DFT results

cubic BiTi3 [Pm-3n] by DFT (r2SCAN) => cell volume per atom 19 Å^3/atom
orthorhombic As4BeGe2Hg [Ama2] by DFT (r2SCAN) => cell volume per atom 22 Å^3/atom
rhombohedral AuNi2Sn4 [R-3m], +2.4% biaxial strain in the (11-20) plane by DFT (PBEsol) => cell volume per atom 20 Å^3/atom
Rh5Co [P-3m1] by optPBE-vdW => cell volume per atom 14 Å^3/atom
rhombohedral ordered Ge0.5Si3.5C [R3m], at 4 GPa by r²SCAN+SOC => cell volume per atom 16 Å^3/atom
monoclinic Ca3Ga16Mg [Pm] by SevenNet-l3i5 (machine-learned potential) => cell volume per atom 21 Å^3/atom
pyrochlore In2Mn2O7 by r²SCAN+U => cell volume per atom 10 Å^3/atom
hexagonal B16Os7Ti [P-6m2], no spin by DFT (r2SCAN) => cell volume per atom 9 Å^3/atom
monoclinic Cu3In2Sb3Sn [Cm], +1.5% uniaxial strain along [010] by DFT (r2SCAN) => cell volume per atom 22 Å^3/atom
orthorhombic FePbSn [Ima2], spins alternating (110) planes by DFT (r2SCAN) => cell volume per atom 21 Å^3/atom
rhombohedral AsGe2Sc4Se [R-3m] by DFT (r2SCAN) => cell volume per atom 21 Å^3/atom
tetragonal Al2ZnZr [P4/mmm] by optB88-vdW => cell volume per atom 17 Å^3/atom
tetragonal AgGeMg2Te4 [I-42m] by r²SCAN+rVV10 => cell volume per atom 33 Å^3/atom
monoclinic ordered Li2Zr0.5Ti0.5O3 [C2] by vdW-DF-cx => cell volume per atom 9 Å^3/atom
trigonal copper(I) hexafluoroantimonate [P-31c] by DFT (r2SCAN) => cell volume per atom 14 Å^3/atom
tetragonal ordered In0.5Al0.25Ga0.25Se [I-42m] by PET-OMAD-S (machine-learned potential) => cell volume per atom 25 Å^3/atom
Li2ThP2 [P-3m1] by DFT (r2SCAN) => cell volume per atom 21 Å^3/atom
tetragonal EuS6Ta2 [I4/mmm] by DFT (r2SCAN) => cell volume per atom 27 Å^3/atom
tetragonal AgTi4 [I4/mmm] by EAM (force field) => cell volume per atom 18 Å^3/atom
orthorhombic AgCNO [Cmcm], +1% biaxial strain in the (100) plane by rVV10 => cell volume per atom 15 Å^3/atom
tetragonal Ga4MnPd [P4_2/mmc] by DFT (r2SCAN) => cell volume per atom 16 Å^3/atom
CaAl4 [I4/mmm] by MS1 => cell volume per atom 21 Å^3/atom
tetragonal ordered InAs0.5P0.5 [P-4m2] by r²SCAN+rVV10 => cell volume per atom 27 Å^3/atom
rhombohedral Ag2MnO6Pu [R-3] by DFT (r2SCAN) => cell volume per atom 12 Å^3/atom
Co2Si-type distrontium germanide by DFT (r2SCAN) => cell volume per atom 34 Å^3/atom [measured: volume = 33.67 Å³/atom (diffraction)]
tetragonal O2PtRb5Se [P4/mmm] by r²SCAN+rVV10 => cell volume per atom 31 Å^3/atom
Y3NiPt2Zn3 [P-62m] by DFT (r2SCAN) => cell volume per atom 19 Å^3/atom
L12 Co3Ti [Pm-3m], +1.5% biaxial strain in the (001) plane by DFT (PBEsol) => cell volume per atom 11 Å^3/atom [measured: unstrained Co3Ti (Pm-3m): volume = 11.38 Å³/atom (diffraction)]
cubic iron monosilicide [Pm-3m], -1% uniaxial strain along [001] by DFT (r2SCAN) => cell volume per atom 10 Å^3/atom
LaIr2Si2N [I4/mmm] by DFT (r2SCAN) => cell volume per atom 16 Å^3/atom
Pt2PbSn [P-6m2] by DFT (r2SCAN) => cell volume per atom 21 Å^3/atom
tetragonal Au3InSb2 [I4/mmm] by DFT (r2SCAN) => cell volume per atom 23 Å^3/atom